{"formula": "Ir7Nd2", "sg": "R-3m", "xc": "r2SCAN meta-GGA", "formation energy [eV/atom]": -0.50}
{"formula": "CuMg2P2O8", "sg": "P-1", "case": "(011) surface plane, outermost layer Mg, subsurface O", "xc": "r2SCAN meta-GGA", "surface energy [J/m2]": 0.93}
{"formula": "V3Si", "sg": "Pm-3m", "xc": "rSCAN", "remark": "doubtful: it includes the strain energy of another functional's geometry", "formation energy [eV/atom]": -0.36, "expt.": "V3Si (Pm-3n): formation enthalpy -163 kJ/mol (at 298.15 K, by fluorine combustion calorimetry)"}
{"formula": "PbNiCr2O8", "sg": "P-3m1", "xc": "r2SCAN+U", "site moments (Ni) [μB]": 1.69, "site moments (Cr) [μB]": 0.05}
{"formula": "MgRuSi", "sg": "I4mm", "xc": "r2SCAN meta-GGA", "volume [Å³/atom]": 14.6}
{"formula": "Al3CoPt2", "sg": "P4/mmm", "case": "uniaxial ε_[110] = +1.5%, ε_⊥ = 0", "xc": "PET-OMAD-S (machine-learned potential)", "lowest optical phonon at the zone centre (negative if imaginary) [cm⁻¹]": 51.81}
{"formula": "Cs2MgI4", "sg": "I4/mmm", "case": "(100) surface, 5.8 Å film", "xc": "PBEsol+D3", "surface ionization energy [eV]": 5.14}
{"formula": "β-Si3N4", "case": "C–C defect pair (C(Si)–C(Si))", "xc": "HSE06 hybrid DFT", "remark": "shallow levels aren't counted", "highest stable charge [e]": 1}
{"formula": "CoMnHf", "sg": "Imma", "xc": "r2SCAN meta-GGA", "volume [Å³/atom]": 14.7}
{"formula": "amorphous Sb22As18Se60", "xc": "r2SCAN+rVV10", "remark": "a learned potential made the glass", "harmonic heat capacity (100 K) [J/(g K)]": 0.211, "harmonic heat capacity (150 K) [J/(g K)]": 0.245, "harmonic heat capacity (200 K) [J/(g K)]": 0.261, "harmonic heat capacity (250 K) [J/(g K)]": 0.269, "harmonic heat capacity (300 K) [J/(g K)]": 0.273, "harmonic heat capacity (400 K) [J/(g K)]": 0.278}
{"formula": "PdAs2", "sg": "Pa-3", "xc": "r2SCAN meta-GGA", "states at the Fermi level per eV per atom of its element (Pd 4d)": 0.088, "states at the Fermi level per eV per atom of its element (As 4s)": 0.020, "states at the Fermi level per eV per atom of its element (As 4p)": 0.15}
{"formula": "In3ZnPt4Ba2", "sg": "P-4m2", "xc": "r2SCAN meta-GGA", "reflectance (450 nm) [%]": 45, "reflectance (550 nm) [%]": 53, "reflectance (633 nm) [%]": 62, "reflectance (650 nm) [%]": 63}
{"formula": "Hf2BC", "sg": "Cmcm", "xc": "r2SCAN meta-GGA", "mean Bader charge (Hf) [e]": 1.79, "mean Bader charge (B) [e]": -1.38, "mean Bader charge (C) [e]": -2.20}
{"formula": "NiY3Te", "sg": "C2/m", "xc": "r2SCAN+rVV10", "calculated band gap [eV]": 0.00}
{"formula": "6H-ZnSe", "xc": "r2SCAN meta-GGA", "electronic permittivity": 6.37, "ionic permittivity": 3.03, "refractive index": 2.52, "birefringence": 0.005, "reflectance below the gap": 0.187, "electronic polarisability [Å³ per formula unit]": 6.97, "expt.": "ZnSe (F-43m): electronic permittivity 5.7, refractive index 2.42 (infrared)"}
{"formula": "In3HfMg2", "sg": "Cmmm", "xc": "r2SCAN meta-GGA", "wavelength (dip in reflectance) [nm]": 500, "reflectance (dip in reflectance) [%]": 59}
{"formula": "HfNi2K2Se4", "sg": "P-1", "xc": "r2SCAN meta-GGA", "volume [Å³/atom]": 22.8}
{"formula": "monoclinic HfO2", "sg": "P21/c", "case": "Lu on Hf's site next to interstitial Li", "xc": "HSE06 hybrid DFT", "remark": "some electrons of Lu_Hf–Li_i(-2) may be the host's own; shallow levels aren't counted", "lowest stable charge [e]": -2}
{"formula": "LaCl2F", "sg": "I4/m", "xc": "r2SCAN+rVV10", "volume [Å³/atom]": 24.4}
{"formula": "Al3Ga3NAs5", "sg": "Pm", "case": "neutral Al antisite on the As site (Al(As)) (site 1 of 5), supercell of 24 atoms", "xc": "r2SCAN meta-GGA", "mean outward shift of the defect site's first shell of neighbours [Å]": 0.104, "largest shift of a host atom [Å]": 0.165}
{"formula": "Sn2Na6S7", "sg": "C2/c", "xc": "r2SCAN meta-GGA", "bulk modulus [GPa]": 25}
{"formula": "PS2", "sg": "C2", "xc": "r2SCAN+D3(BJ)", "calculated smallest direct gap [eV]": 2.378}
{"formula": "WNiO4", "sg": "P2/c", "case": "(010)-plane biaxial strain: +0.75%", "xc": "MACE-MPA-0 (machine-learned potential)", "remark": "not the ground state", "lowest optical phonon at the zone centre (negative if imaginary) [cm⁻¹]": 105.1}
{"formula": "Mg8In2Ga3", "sg": "Cmmm", "xc": "r2SCAN meta-GGA", "resistivity times mean free path along worst axis [×10⁻¹⁶ Ω m²]": 18.5}